First-principles data

According to r2SCAN with HSE06 band edges, an O interstitial (O_i) in In6MoO12 in R-3, no. 148 has a (+/0) defect level above the top of the valence band of 1.66 eV, a (+/0) defect level below the bottom of the conduction band of 2.01 eV, a (0/2−) defect level above the top of the valence band of 2.18 eV and a (0/2−) defect level below the bottom of the conduction band of 1.49 eV. At the r²SCAN level, Sc2NiCu in Fm-3m shows a C11 of 159 GPa, a C12 of 80.2 GPa and a C44 of 45.7 GPa. According to rVV10, CoOBr in Pmmn, no. 59 has a mean density of states in a window of roughly ±0.2 eV centred on EF of 0.244 states/eV per atom, a polycrystalline shear modulus in the Voigt-Reuss-Hill approximation of 32.22 GPa, a Hill Young's modulus EH of 81.27 GPa and a VRH Poisson's ratio of 0.261. At the r²SCAN level, amorphous Co64B31Cr5 (remark: a learned potential made the glass) shows a mass density ρm of 7.893 g/cc, an average coordination number of 11.9, an average distance between bonded atoms of 2.350 Å and a ΔE_form of 0.000 eV/atom. At the PET-OMAD-S (machine-learned potential) level, Sn4GeTe5 in I4 (remark: without LO-TO splitting) shows a highest Γ-point phonon frequency of 116 cm^-1. At the r²SCAN level, the GaIrS(0 1 1) surface in Pmn2_1, no. 31 (terminated by a half-occupied layer of S over Ga and Ir and, on the other side, terminated by a half-occupied layer of S over Ga) shows a mean specific surface energy of 1.29 J/m² and a mean tensile surface stress τ (in-plane average) of 0.4 N/m. According to PBEsol, GaAl4As2P3 in I-4m2, no. 119 (remark: doubtful) has a static k value of 11.6. At the r2SCAN+rVV10 level, Cs3InSb2 in Ibam, no. 72 shows a per-atom electron population of the occupied Cs(5p) states of 6.0, a Cs 5p-band center vs. VBM (occupied states) of -9.69 eV, a per-atom electron population of the occupied In(5s) states of 1.2, an In 5s-band center vs. VBM (occupied states) of -5.14 eV, a per-atom electron population of the occupied In(5p) states of 1.9 and a per-atom electron population of the occupied Sb(5s) states of 1.7. According to r²SCAN, VMoCrMn in F-43m has a first-neighbor distance r(Mo–Cr) of 2.57 Å, a first-neighbor distance r(V–Cr) of 2.57 Å and a first-neighbor distance r(V–Mn) of 2.57 Å. According to PBEsol, a (110) film of La3PdZn (about 10 Å thick (on the ordered crystal's own axes)) has a work function Φ of 2.92 eV. At the r²SCAN level, TlBiO2 in C2/c shows a heat of formation of -1.05 eV/atom. According to r2SCAN+U, Li5CrCl8 in Cmmm has a mean Li on-site force constant of 26 N/m, a mean Cr on-site force constant of 230 N/m and a mean Cl on-site force constant of 71 N/m. According to r2SCAN+U and HSE06, SrLaMo2O8 in I-4, no. 82 has a maximum longitudinal piezoelectric stress coefficient of 0.10 C/m², a maximum longitudinal piezoelectric strain coefficient of 2.6 pC/N, a largest shear component of the piezoelectric strain tensor of 15.1 pC/N, an absolute hydrostatic piezoelectric constant dh of 0.0 pC/N, a highest longitudinal piezoelectric coefficient g of 21.4 mV m/N and a maximum thickness-mode electromechanical coupling coefficient k_t² of 0.0 %. At the r2SCAN+U level, Cu4Mn3FeIn8O20 in Pm, no. 6 shows a bulk modulus K of 161 GPa. At the r2SCAN+U level, Na2PbCoO4 in I-4 shows a net spin moment of 0.38 μB per atom. At the r2SCAN+rVV10 level, cubic KMgF3 (100) covered by rhombohedral RbTmS2 (0001) shows an ideal work of separation of 0.227 J/m², a shortest distance across the interface of 2.84 Å and an interfacial dipole of -0.0738 eV. According to r²SCAN, PtAu2Zn3 in C2/c, no. 15 has a σ_abs/V for a small spherical nanoparticle in water at λ = 400–700 nm of 20 μm²/μm³ and a σ_abs/V for a small spherical nanoparticle in water at λ = 700–1350 nm of 4.9 μm²/μm³. According to r2SCAN with spin–orbit coupling, Ag2HgGeSe2S2 in Fmm2, no. 42 (remark: The undoped crystal's own electrons and holes change the coefficient by 10 μV/K or more up to 10¹⁸ per cm³ at 300 K, up to 10¹⁹ at 600 K and up to 10²⁰ at 900 K, and the second set's often at heavier doping and lower temperature too. Those values, of which some even have their sign reversed, hang on the gap, and on giving electrons and holes the same relaxation time. r2SCAN usually makes a gap too narrow. HSE06 gives these bands a gap of 0.82 eV) has an undoped thermopower at room temperature with ∇T along a of -158 μV/K, an undoped thermopower at 600 K with ∇T along a of -46 μV/K, an undoped thermopower at 900 K with ∇T along a of -18 μV/K, a Sb (undoped, 300 K) of -361 μV/K, a Sb (undoped, 600 K) of -188 μV/K and a Sb (undoped, 900 K) of -147 μV/K. Experimentally, unstrained InSe (P-6m2) has a band gap of 1.31 eV (4 K, near-band-edge photoluminescence peak). According to evGW0@r2SCAN, ε-indium(II) selenide in P-6m2, no. 187 (+3.6% [11-20] uniaxial strain, lateral dimensions fixed) has a theoretical energy band gap of 1.13 eV. According to r2SCAN+rVV10, PuI2Br6 in C2/c has a Br 4p-band center vs. VBM (occupied states) of -2.41 eV. At the r²SCAN level, Nb12In3Sb in Pmmm, no. 47 shows a distance between nearest niobium atoms of 2.60 Å, a first-neighbor distance r(Nb–In) of 2.95 Å and a first-neighbor distance r(Nb–Sb) of 2.95 Å. According to r2SCAN+U, Tl2VF6 in Immm, no. 71 has an effective hole mass parallel to a of 3.4 m₀, a hole effective mass along [001] of 32 m₀ and a hole effective mass along b of 38 m₀. According to PBEsol, the In3Ga2Te3Se2(1 0 0) surface in I4/mmm, no. 139 (6.2 Å thick layer) has a mean density of states in a window of roughly ±0.2 eV centred on EF of 0.394 states/eV per atom. According to r2SCAN with hybrid band edges, the interface between a-Si0.9B0.1O0.43N1.01 and 4H-SiC (remark: a learned potential made the glass) has a hole barrier height of 0.562 eV. At the r²SCAN level, MgAlBO4 in Pnma, no. 62 (300 K) shows a κL along a in a single 100 nm grain of 7.0 W m⁻¹ K⁻¹, a κL along b in a single 100 nm grain of 14 W m⁻¹ K⁻¹ and a lattice contribution to the thermal conductivity along c within one grain of size 100 nm of 15 W m⁻¹ K⁻¹. According to PBEsol, CaMgNb2B8 in Immm, no. 71 has a lowest optical-branch frequency at the BZ center (negative for an imaginary mode) of 188.2 cm^-1. At the r²SCAN level, Ca2NdNbO6 in P2_1/c, no. 14 shows a mass per unit volume of 5.01 g/cc and a signed distance to the hull of all other phases (positive above) of 54 meV atom⁻¹. According to r2SCAN+rVV10, the TaAl5(0 0 1) surface in P4/nmm, no. 129 has a specific surface energy of 1.29 J/m². At the r2SCAN+rVV10 shifted to the HSE06 gap level, Rb3Ca2SnCl9 in P-3m1, no. 164 shows a static refractive index n(0) of 1.71, a high-frequency dielectric constant of 2.93, a refractive index at 589 nm of 1.75, a Δn(λ → ∞) of 0.001, a birefringence at a wavelength of 589 nm of 0.001 and an Abbe value of 27. According to r²SCAN, H2Si4C4O in R-3m has a net spin moment of 0.00 μB per atom. At the HSE06 level, a vacancy on the H sublattice (VH) in rock-salt rubidium hydride shows a (+/0) defect level above the top of the valence band of 2.56 eV and a (+/0) defect level below the bottom of the conduction band of 1.35 eV. According to r2SCAN with HSE06 band edges, a Li-on-Zn substitution (LiZn) in MgZn2O3 in Imm2, no. 44 (remark: further charges may be stable) has a zero-phonon line for electron capture in charge state 0 of 2.27 eV, a reorganization energy for electron capture by the q = 0 defect of 0.81 eV, an average phonon energy ⟨ħω⟩ for electron trapping at a defect of charge 0 of 52 meV, a lower bound on the Huang–Rhys factor S for electron capture in charge state 0 of 15.6, a classical barrier for electron capture by multiphonon emission at a center of charge 0 of 0.67 eV and an emission maximum assuming radiative electron capture by a center of charge 0 of 1.47 eV.